Computed values

We ran r²SCAN on Ga1 Hf1 Ru2 (P4/mmm) (remark: metallic, and in good metals electrons carry most of the heat) and found that its electronic heat conductivity λe at 300 K by the Wiedemann–Franz–Lorenz law is 65 W/m·K, its B/G is 2.27, its longitudinal sound velocity is 5.25 km s⁻¹, its transverse acoustic velocity is 2.77 km s⁻¹, its average speed of sound is 3.09 km s⁻¹, its Debye characteristic temperature is 373 K and its minimum lattice contribution to the thermal conductivity is 0.98 W/m·K.
When Nb2 Sn1 (I4/mmm) is calculated with r²SCAN (remark: metallic, and in good metals electrons carry most of the heat), the electronic heat conductivity λe at 300 K by the Wiedemann–Franz–Lorenz law is 32 W/m·K, the B/G is 1.92, the longitudinal sound velocity is 5.59 km s⁻¹, the transverse acoustic velocity is 3.10 km s⁻¹, the average speed of sound is 3.45 km s⁻¹, the Debye characteristic temperature is 384 K and the minimum lattice contribution to the thermal conductivity is 0.92 W/m·K.
We ran r²SCAN on Mn1 Pt6 Sc1 (P4/mmm) (remark: metallic, and in good metals electrons carry most of the heat) and found that its electronic thermal conductivity at 300 K from the Wiedemann–Franz law (PBEsol) is 49 W/m·K, its B/G is 2.38, its longitudinal sound velocity is 4.49 km s⁻¹, its transverse acoustic velocity is 2.33 km s⁻¹, its average speed of sound is 2.61 km s⁻¹, its Debye characteristic temperature is 313 K and its minimum lattice contribution to the thermal conductivity is 0.82 W/m·K.
When In1 Li2 Rh1 (F-43m) is calculated with r²SCAN (remark: metallic, and in good metals electrons carry most of the heat), the electronic heat conductivity λe at 300 K by the Wiedemann–Franz–Lorenz law is 89 W/m·K, the B/G is 2.92, the longitudinal sound velocity is 4.26 km s⁻¹, the transverse acoustic velocity is 2.07 km s⁻¹, the average speed of sound is 2.32 km s⁻¹, the Debye characteristic temperature is 278 K and the minimum lattice contribution to the thermal conductivity is 0.76 W/m·K.
When Cu2 Te1 Y2 (P-6m2) is calculated with r²SCAN (remark: metallic, and in good metals electrons carry most of the heat), the electronic heat conductivity λe at 300 K by the Wiedemann–Franz–Lorenz law is 16 W/m·K, the B/G is 3.81, the longitudinal sound velocity is 4.04 km s⁻¹, the transverse acoustic velocity is 1.78 km s⁻¹, the average speed of sound is 2.01 km s⁻¹, the Debye characteristic temperature is 210 K and the minimum lattice contribution to the thermal conductivity is 0.52 W/m·K.
We ran r²SCAN on tetragonal Nb5Ge3 (at T = 300 K) (remark: metallic, and in good metals electrons carry most of the heat; the lattice part leaves out scattering by electrons, so may be too high) and found that its electronic heat conductivity λe at 300 K by the Wiedemann–Franz–Lorenz law is 21 W/m·K, its κ_lat is 12 W/m·K, its lattice thermal conductivity without isotope scattering is 13 W/m·K, its lattice thermal conductivity of a polycrystal with 100 nm grains is 7.6 W/m·K, its thermal diffusivity due to phonons is 5.4 mm²/s, its CV is 2.28 MJ/(m³ K) and its anharmonic phonon linewidth as a percentage of phonon frequency (weighted by heat capacity) is 0.31.
When NaAlSi (P4/nmm) is calculated with r²SCAN (remark: metallic, and in good metals electrons carry most of the heat), the electronic heat conductivity λe at 300 K by the Wiedemann–Franz–Lorenz law is 5.1 W/m·K, the B/G is 1.59, the longitudinal sound velocity is 6.23 km s⁻¹, the transverse acoustic velocity is 3.65 km s⁻¹, the average speed of sound is 4.04 km s⁻¹, the Debye characteristic temperature is 439 K and the minimum lattice contribution to the thermal conductivity is 1.0 W/m·K. In the lab, it shows a Debye temperature of 385 K (tetragonal anti-PbFCl type, calorimetric, low-temperature heat capacity).
When Al1 Mg1 Zn1 (P-62m) is calculated with r²SCAN (remark: metallic, and in good metals electrons carry most of the heat), the electronic heat conductivity λe at 300 K by the Wiedemann–Franz–Lorenz law is 90 W/m·K, the B/G is 2.22, the longitudinal sound velocity is 5.44 km s⁻¹, the transverse acoustic velocity is 2.88 km s⁻¹, the average speed of sound is 3.22 km s⁻¹, the Debye characteristic temperature is 369 K and the minimum lattice contribution to the thermal conductivity is 0.92 W/m·K.
We ran r²SCAN on Ga2 Pd2 Sm1 (I4/mmm) (remark: metallic, and in good metals electrons carry most of the heat) and found that its electronic heat conductivity λe at 300 K by the Wiedemann–Franz–Lorenz law is 30 W/m·K, its B/G is 4.68, its longitudinal sound velocity is 3.92 km s⁻¹, its transverse acoustic velocity is 1.60 km s⁻¹, its average speed of sound is 1.81 km s⁻¹, its Debye characteristic temperature is 203 K and its minimum lattice contribution to the thermal conductivity is 0.56 W/m·K.
When Cu3 Mg2 Ni1 (R-3m) is calculated with r²SCAN (remark: metallic, and in good metals electrons carry most of the heat), the electronic heat conductivity λe at 300 K by the Wiedemann–Franz–Lorenz law is 110 W/m·K, the B/G is 2.15, the longitudinal sound velocity is 5.50 km s⁻¹, the transverse acoustic velocity is 2.95 km s⁻¹, the average speed of sound is 3.29 km s⁻¹, the Debye characteristic temperature is 409 K and the minimum lattice contribution to the thermal conductivity is 1.1 W/m·K.
We ran r²SCAN on SrLa3Al8 (P3m1) (remark: metallic, and in good metals electrons carry most of the heat) and found that its electronic heat conductivity λe at 300 K by the Wiedemann–Franz–Lorenz law is 11 W/m·K, its B/G is 1.59, its longitudinal sound velocity is 5.20 km s⁻¹, its transverse acoustic velocity is 3.04 km s⁻¹, its average speed of sound is 3.37 km s⁻¹, its Debye characteristic temperature is 355 K and its minimum lattice contribution to the thermal conductivity is 0.78 W/m·K.
When As1 Ca2 Rh3 (R-3m) is calculated with r²SCAN (remark: metallic, and in good metals electrons carry most of the heat), the electronic heat conductivity λe at 300 K by the Wiedemann–Franz–Lorenz law is 23 W/m·K, the B/G is 2.49, the longitudinal sound velocity is 5.15 km s⁻¹, the transverse acoustic velocity is 2.63 km s⁻¹, the average speed of sound is 2.95 km s⁻¹, the Debye characteristic temperature is 338 K and the minimum lattice contribution to the thermal conductivity is 0.86 W/m·K.
When Ag1 Cu3 (P4/nmm) is calculated with r²SCAN (remark: metallic, and in good metals electrons carry most of the heat), the electronic heat conductivity λe at 300 K by the Wiedemann–Franz–Lorenz law is 290 W/m·K, the B/G is 5.01, the longitudinal sound velocity is 4.30 km s⁻¹, the transverse acoustic velocity is 1.71 km s⁻¹, the average speed of sound is 1.93 km s⁻¹, the Debye characteristic temperature is 245 K and the minimum lattice contribution to the thermal conductivity is 0.78 W/m·K.
We ran r²SCAN on Ge2 Mo5 V1 (P-4m2) (remark: metallic, and in good metals electrons carry most of the heat) and found that its electronic heat conductivity λe at 300 K by the Wiedemann–Franz–Lorenz law is 34 W/m·K, its B/G is 1.89, its longitudinal sound velocity is 6.62 km s⁻¹, its transverse acoustic velocity is 3.69 km s⁻¹, its average speed of sound is 4.10 km s⁻¹, its Debye characteristic temperature is 499 K and its minimum lattice contribution to the thermal conductivity is 1.3 W/m·K.
When Ge3 La1 Os1 (I4mm) is calculated with r²SCAN (remark: metallic, and in good metals electrons carry most of the heat), the electronic heat conductivity λe at 300 K by the Wiedemann–Franz–Lorenz law is 22 W/m·K, the B/G is 1.95, the longitudinal sound velocity is 4.49 km s⁻¹, the transverse acoustic velocity is 2.48 km s⁻¹, the average speed of sound is 2.76 km s⁻¹, the Debye characteristic temperature is 302 K and the minimum lattice contribution to the thermal conductivity is 0.71 W/m·K.
When Cu1 Ga2 La1 Zn1 (I-4m2) is calculated with r²SCAN (remark: metallic, and in good metals electrons carry most of the heat), the electronic heat conductivity λe at 300 K by the Wiedemann–Franz–Lorenz law is 45 W/m·K, the B/G is 1.76, the longitudinal sound velocity is 4.61 km s⁻¹, the transverse acoustic velocity is 2.62 km s⁻¹, the average speed of sound is 2.92 km s⁻¹, the Debye characteristic temperature is 326 K and the minimum lattice contribution to the thermal conductivity is 0.77 W/m·K.
When Mo6 Nb1 V1 (P4/mmm) is calculated with r²SCAN (remark: metallic, and in good metals electrons carry most of the heat), the electronic heat conductivity λe at 300 K by the Wiedemann–Franz–Lorenz law is 130 W/m·K, the B/G is 2.34, the longitudinal sound velocity is 6.42 km s⁻¹, the transverse acoustic velocity is 3.35 km s⁻¹, the average speed of sound is 3.75 km s⁻¹, the Debye characteristic temperature is 447 K and the minimum lattice contribution to the thermal conductivity is 1.2 W/m·K.
We ran r²SCAN on Au1 Ir1 Sn4 (P4/mmm) (remark: metallic, and in good metals electrons carry most of the heat) and found that its electronic heat conductivity λe at 300 K by the Wiedemann–Franz–Lorenz law is 36 W/m·K, its B/G is 3.76, its longitudinal sound velocity is 3.55 km s⁻¹, its transverse acoustic velocity is 1.57 km s⁻¹, its average speed of sound is 1.78 km s⁻¹, its Debye characteristic temperature is 186 K and its minimum lattice contribution to the thermal conductivity is 0.46 W/m·K.
We ran r²SCAN on C1 Mo2 Si2 Y1 (P4/mmm) (remark: metallic, and in good metals electrons carry most of the heat) and found that its electronic heat conductivity λe at 300 K by the Wiedemann–Franz–Lorenz law is 12 W/m·K, its B/G is 2.08, its longitudinal sound velocity is 7.00 km s⁻¹, its transverse acoustic velocity is 3.79 km s⁻¹, its average speed of sound is 4.23 km s⁻¹, its Debye characteristic temperature is 504 K and its minimum lattice contribution to the thermal conductivity is 1.3 W/m·K.
We ran r²SCAN on Au2 Ge2 Sr1 (I4/mmm) (remark: metallic, and in good metals electrons carry most of the heat) and found that its electronic heat conductivity λe at 300 K by the Wiedemann–Franz–Lorenz law is 31 W/m·K, its B/G is 2.68, its longitudinal sound velocity is 3.47 km s⁻¹, its transverse acoustic velocity is 1.73 km s⁻¹, its average speed of sound is 1.95 km s⁻¹, its Debye characteristic temperature is 208 K and its minimum lattice contribution to the thermal conductivity is 0.50 W/m·K.
We ran r²SCAN on As2 Ba1 La1 Pd2 (P-3m1) (remark: metallic, and in good metals electrons carry most of the heat) and found that its electronic heat conductivity λe at 300 K by the Wiedemann–Franz–Lorenz law is 29 W/m·K, its B/G is 2.29, its longitudinal sound velocity is 4.15 km s⁻¹, its transverse acoustic velocity is 2.18 km s⁻¹, its average speed of sound is 2.44 km s⁻¹, its Debye characteristic temperature is 250 K and its minimum lattice contribution to the thermal conductivity is 0.56 W/m·K.
When Al16 Pd7 Zr6 (Fm-3m) is calculated with r²SCAN (remark: metallic, and in good metals electrons carry most of the heat), the electronic heat conductivity λe at 300 K by the Wiedemann–Franz–Lorenz law is 15 W/m·K, the B/G is 1.57, the longitudinal sound velocity is 6.57 km s⁻¹, the transverse acoustic velocity is 3.86 km s⁻¹, the average speed of sound is 4.28 km s⁻¹, the Debye characteristic temperature is 502 K and the minimum lattice contribution to the thermal conductivity is 1.2 W/m·K.